Simulation summary

GFN1-xTB (tight binding) predicts that GeSi5 in P3m1 (-1.5% biaxial strain in the (0001) plane) has a theoretical minimum direct band gap of 1.012 eV.

DD-r2SCANH gives SnP2O6F2 in P-3, #147 a theoretical minimum direct band gap of 9.640 eV.

rVV10 gives C4H8N10O8 in P-1, #2 a theoretical minimum direct band gap of 2.563 eV.

revPBE0 predicts that ordered In0.625Ga0.375As in Pm, #6 has a theoretical minimum direct band gap of 1.040 eV.

evGW@r2SCAN gives Si in C2/m, #12 a theoretical minimum direct band gap of 1.225 eV. Experimentally, Si (diamond, Fd-3m) has a smallest direct gap of 3.4 eV (approximate).

vdW-DF3-opt1 gives ZnAlBO4 in I-4, #82 ((001) in-plane biaxial strain of -1.6%) a theoretical minimum direct band gap of 4.427 eV.

DFT-HSE06 predicts that AuCoO2 in R-3m, #166 has a theoretical minimum direct band gap of 2.380 eV.

DFT-HSE06 gives Cs2CuBrCl6 in I4/mmm, #139 a theoretical minimum direct band gap of 1.545 eV.

CAM-B3LYP gives YIn2AlN4 in I-4, #82 (keeping the ScIn2AlN4 lattice) a theoretical minimum direct band gap of 5.854 eV.

HISS+SOC gives kesterite-type Cu2ZnSnSe4 a theoretical minimum direct band gap of 1.089 eV. In the lab, it shows a band gap of 1.0 eV (direct).

HSE03 gives stannite Cu2ZnGeSe4 in I-42m a theoretical minimum direct band gap of 0.636 eV. Experimentally, Cu2ZnGeSe4 (I-4) has a band gap of 1.38 eV (powder, diffuse reflectance).

DFT-HSE06 gives In2Al2PAs3 in P-4m2, #115 ((110) in-plane biaxial strain of +2%) a theoretical minimum direct band gap of 1.406 eV, an E(ε) − E(0) of 6.180 meV atom⁻¹ and an average in-plane normal stress (+ tensile, − compressive) of 1.949 GPa.